Simulation summary

[r2SCAN] ScPtGaSi [No. 12]: energy above hull = 43 meV/atom, cohesive energy = 5.23 eV/atom, states at Fermi level = 0.29 per eV per atom, unenhanced Sommerfeld coefficient = 2.72 mJ/(mol K²), density = 8.66 g/cm³, formation energy with spin-orbit coupling = -0.923 eV/atom
[r2SCAN] CaLaAg2 [No. 123]: energy above hull = 26 meV/atom, cohesive energy = 3.21 eV/atom, states at Fermi level = 0.69 per eV per atom, unenhanced Sommerfeld coefficient = 6.48 mJ/(mol K²), density = 6.20 g/cm³
[r2SCAN] Ag6ZnGa [P-1]: energy above hull = 83 meV/atom, cohesive energy = 2.63 eV/atom, states at Fermi level = 0.37 per eV per atom, unenhanced Sommerfeld coefficient = 6.88 mJ/(mol K²), density = 9.21 g/cm³
[r2SCAN] CaAs2 [No. 63]: energy above hull = 81 meV/atom, cohesive energy = 3.41 eV/atom, states at Fermi level = 0.19 per eV per atom, unenhanced Sommerfeld coefficient = 1.32 mJ/(mol K²), density = 4.69 g/cm³
[r2SCAN] Fe2HfSn [No. 225]: energy above hull = 111 meV/atom, cohesive energy = 4.83 eV/atom, states at Fermi level = 0.56 per eV per atom, unenhanced Sommerfeld coefficient = 5.28 mJ/(mol K²), density = 10.86 g/cm³, formation energy with spin-orbit coupling = -0.091 eV/atom
[r2SCAN] Sc9GaAl2 [No. 123]: energy above hull = 42 meV/atom, cohesive energy = 4.15 eV/atom, states at Fermi level = 0.72 per eV per atom, unenhanced Sommerfeld coefficient = 20.4 mJ/(mol K²), density = 3.38 g/cm³
[r2SCAN] Y4Pt3Ag [No. 166]: energy above hull = 50 meV/atom, cohesive energy = 5.60 eV/atom, states at Fermi level = 0.58 per eV per atom, unenhanced Sommerfeld coefficient = 10.88 mJ/(mol K²), density = 10.03 g/cm³, formation energy with spin-orbit coupling = -1.027 eV/atom
[r2SCAN] Ba3Ag9Au2 [No. 71]: energy above hull = 61 meV/atom, cohesive energy = 3.03 eV/atom, states at Fermi level = 0.32 per eV per atom, unenhanced Sommerfeld coefficient = 10.5 mJ/(mol K²), density = 8.72 g/cm³, formation energy with spin-orbit coupling = -0.256 eV/atom
[r2SCAN] Eu4PdPt3 [No. 25]: energy above hull = 1 meV/atom, cohesive energy = 4.70 eV/atom, states at Fermi level = 1.21 per eV per atom, unenhanced Sommerfeld coefficient = 22.80 mJ/(mol K²), density = 11.08 g/cm³, formation energy with spin-orbit coupling = -0.941 eV/atom
[r2SCAN] NbAgZn2 [P4/mmm]: energy above hull = 86 meV/atom, cohesive energy = 3.15 eV/atom, states at Fermi level = 0.36 per eV per atom, unenhanced Sommerfeld coefficient = 3.36 mJ/(mol K²), density = 8.77 g/cm³
[r2SCAN] ZrRuRhAl [No. 216]: energy above hull = 0.0 meV/atom, cohesive energy = 6.22 eV/atom, states at Fermi level = 0.05 per eV per atom, unenhanced Sommerfeld coefficient = 0.44 mJ/(mol K²), density = 8.69 g/cm³
[r2SCAN] Y5Al2Te [No. 140]: energy above hull = 44 meV/atom, cohesive energy = 4.38 eV/atom, states at Fermi level = 0.86 per eV per atom, unenhanced Sommerfeld coefficient = 16.16 mJ/(mol K²), density = 4.77 g/cm³, formation energy with spin-orbit coupling = -0.620 eV/atom
[r2SCAN] Zr4Co3Cu [No. 25]: energy above hull = 66 meV/atom, cohesive energy = 5.32 eV/atom, states at Fermi level = 0.79 per eV per atom, unenhanced Sommerfeld coefficient = 14.80 mJ/(mol K²), density = 7.55 g/cm³
[r2SCAN] Mg2Pd2CuZn5 [No. 127]: energy above hull = 107 meV/atom, cohesive energy = 2.57 eV/atom, states at Fermi level = 0.30 per eV per atom, unenhanced Sommerfeld coefficient = 7.2 mJ/(mol K²), density = 6.95 g/cm³
[r2SCAN] Ta5Cr4Ru [No. 123]: energy above hull = 69 meV/atom, cohesive energy = 6.07 eV/atom, states at Fermi level = 0.58 per eV per atom, unenhanced Sommerfeld coefficient = 13.8 mJ/(mol K²), density = 13.47 g/cm³, formation energy with spin-orbit coupling = -0.080 eV/atom
[r²SCAN+rVV10] BaAuSe3 [No. 11]: energy above hull = 112 meV/atom, cohesive energy = 3.74 eV/atom, states at Fermi level = 0.11 per eV per atom, unenhanced Sommerfeld coefficient = 1.25 mJ/(mol K²), density = 6.22 g/cm³, formation energy with spin-orbit coupling = -0.906 eV/atom
[r2SCAN] Ta2Nb10Sn3As [No. 47]: energy above hull = 41 meV/atom, cohesive energy = 6.05 eV/atom, states at Fermi level = 1.15 per eV per atom, unenhanced Sommerfeld coefficient = 43.5 mJ/(mol K²), density = 9.82 g/cm³, formation energy with spin-orbit coupling = -0.244 eV/atom
[r²SCAN+rVV10] SrRuB [No. 129]: energy above hull = 4 meV/atom, cohesive energy = 5.29 eV/atom, states at Fermi level = 0.58 per eV per atom, unenhanced Sommerfeld coefficient = 4.11 mJ/(mol K²), density = 4.69 g/cm³
[r2SCAN] ZrCu4Zn5 [No. 123]: energy above hull = 50 meV/atom, cohesive energy = 3.00 eV/atom, states at Fermi level = 0.37 per eV per atom, unenhanced Sommerfeld coefficient = 8.7 mJ/(mol K²), density = 8.21 g/cm³
[r2SCAN] BaCuIn2Ge [No. 107]: energy above hull = 7 meV/atom, cohesive energy = 3.36 eV/atom, states at Fermi level = 0.28 per eV per atom, unenhanced Sommerfeld coefficient = 3.35 mJ/(mol K²), density = 6.85 g/cm³
[r2SCAN] Ba5Ca7 [No. 25]: energy above hull = 22 meV/atom, cohesive energy = 2.04 eV/atom, states at Fermi level = 0.89 per eV per atom, unenhanced Sommerfeld coefficient = 25.2 mJ/(mol K²), density = 2.54 g/cm³
[r2SCAN] EuMn2GeN [No. 63]: energy above hull = 0.0 meV/atom, cohesive energy = 4.21 eV/atom, states at Fermi level = 0.57 per eV per atom, unenhanced Sommerfeld coefficient = 6.65 mJ/(mol K²), density = 7.26 g/cm³
[r²SCAN+rVV10] Ca3LaNi2 [No. 12]: energy above hull = 47 meV/atom, cohesive energy = 3.54 eV/atom, states at Fermi level = 0.82 per eV per atom, unenhanced Sommerfeld coefficient = 11.64 mJ/(mol K²), density = 3.65 g/cm³
[r2SCAN] Pd2SnBi [No. 59]: energy above hull = 13 meV/atom, cohesive energy = 3.83 eV/atom, states at Fermi level = 0.47 per eV per atom, unenhanced Sommerfeld coefficient = 4.48 mJ/(mol K²), density = 10.52 g/cm³, formation energy with spin-orbit coupling = -0.362 eV/atom
[r²SCAN+rVV10] Nb2Se3 [No. 156]: energy above hull = 94 meV/atom, cohesive energy = 5.28 eV/atom, states at Fermi level = 0.46 per eV per atom, unenhanced Sommerfeld coefficient = 5.40 mJ/(mol K²), density = 6.91 g/cm³ [experimental value: Nb2Se3 (Mo2S3 type, P21/m): density = 7.012 g/cm³ (X-ray density, X-ray diffraction); Nb2Se3 (P21/m): Sommerfeld coefficient = 9.95 mJ/(mol K²) (by relaxation calorimetry, on a flux-grown single crystal)]
[r2SCAN] Sc2MgCo5B2 [No. 127]: energy above hull = 56 meV/atom, cohesive energy = 4.89 eV/atom, states at Fermi level = 0.41 per eV per atom, unenhanced Sommerfeld coefficient = 9.7 mJ/(mol K²), density = 6.19 g/cm³
[r2SCAN] CaNiAs2 [No. 63]: energy above hull = 38 meV/atom, cohesive energy = 3.88 eV/atom, states at Fermi level = 0.36 per eV per atom, unenhanced Sommerfeld coefficient = 3.36 mJ/(mol K²), density = 5.52 g/cm³
[r2SCAN] La2W2Si2C [C2/m]: energy above hull = 12 meV/atom, cohesive energy = 6.32 eV/atom, states at Fermi level = 0.25 per eV per atom, unenhanced Sommerfeld coefficient = 4.06 mJ/(mol K²), density = 8.69 g/cm³, formation energy with spin-orbit coupling = -0.496 eV/atom
[r2SCAN] La6IrZn5 [No. 65]: energy above hull = 29 meV/atom, cohesive energy = 3.58 eV/atom, states at Fermi level = 0.75 per eV per atom, unenhanced Sommerfeld coefficient = 21.2 mJ/(mol K²), density = 7.25 g/cm³, formation energy with spin-orbit coupling = -0.406 eV/atom
[r2SCAN] Ba3Ag3Sn [C2/m]: energy above hull = 96 meV/atom, cohesive energy = 2.95 eV/atom, states at Fermi level = 0.50 per eV per atom, unenhanced Sommerfeld coefficient = 8.19 mJ/(mol K²), density = 5.72 g/cm³, formation energy with spin-orbit coupling = -0.378 eV/atom
[r2SCAN] Sc6Ni2Te [No. 71]: energy above hull = 87 meV/atom, cohesive energy = 4.42 eV/atom, states at Fermi level = 0.66 per eV per atom, unenhanced Sommerfeld coefficient = 13.95 mJ/(mol K²), density = 4.56 g/cm³, formation energy with spin-orbit coupling = -0.451 eV/atom
[r2SCAN] NbNi6Cu [No. 187]: energy above hull = 77 meV/atom, cohesive energy = 4.84 eV/atom, states at Fermi level = 0.64 per eV per atom, unenhanced Sommerfeld coefficient = 12.00 mJ/(mol K²), density = 9.28 g/cm³